Calculated properties

When p-type conduction in V₂Mg₃O₈ (space group Cmce) is calculated with r²SCAN+SOC, the Seebeck coefficient (1e+18 cm⁻³ doping, 300 K) is 668 μV K⁻¹, the Seebeck coefficient (1e+19 cm⁻³ doping, 300 K) is 470 μV K⁻¹, the Seebeck coefficient (1e+20 cm⁻³ doping, 300 K) is 276 μV K⁻¹ and the Seebeck coefficient (1e+21 cm⁻³ doping, 300 K) is 107 μV K⁻¹.

When Zr₆NiCl₁₅ (space group Im-3m) is calculated with r²SCAN, the bulk modulus is 33 GPa.

We ran r²SCAN+rVV10 on HgK₆S₄ (space group P6₃mc) and found that its average K Bader charge is 0.79 e, its average Hg Bader charge is 0.40 e and its average S Bader charge is -1.28 e.

When CuAu-ordered InCuS₂ (space group P-4m2) is calculated with r²SCAN, the ω_max is 349 cm^-1, the zone-center wavenumber ν_LO of the highest longitudinal mode is 329 cm^-1, the average phonon frequency is 190 cm^-1, the Debye temperature θ_D from the average phonon frequency is 364 K, the maximum phonon gap width Δω_max is 73 cm^-1 and the energy of zero-point lattice vibrations is 35.3 meV atom⁻¹. Experimentally, InCuS2 (I-42d) has a Debye temperature of 273 K (calorimetric, low-temperature heat capacity).

We ran r²SCAN on BeZn₃O₄ (space group I-42m) (at a temperature of 300 K) and found that its a-axis phonon thermal conductivity κ_ph is 24 W/m·K, its lattice thermal conductivity κ_l in the b direction is 24 W/m·K and its κ_ph ∥ c is 22 W/m·K.

We ran r²SCAN+U on Mo₃Fe₂O₁₂ (space group P-1) and found that its linear pressure coefficient of E_g is 1.3 meV/GPa, its calculated band gap volume deformation potential is -0.05 eV, its calculated rate of change of the minimum vertical gap with the natural logarithm of volume is -0.07 eV, its normalized volume derivative of the magnetic moment, (V/M)(dM/dV) is 0.06 and its K is 42.2 GPa.

When RuAg₂SrCl₈ (space group P-1) is calculated with r²SCAN+rVV10, the E_form is -1.24 eV/atom.

When the (001) MgCa₂O₃ surface (space group Immm) (film 14.6 angstroms in thickness) is calculated with GW (G0W0@PBEsol) (remark: doubtful), the calculated min. direct gap is 3.695 eV.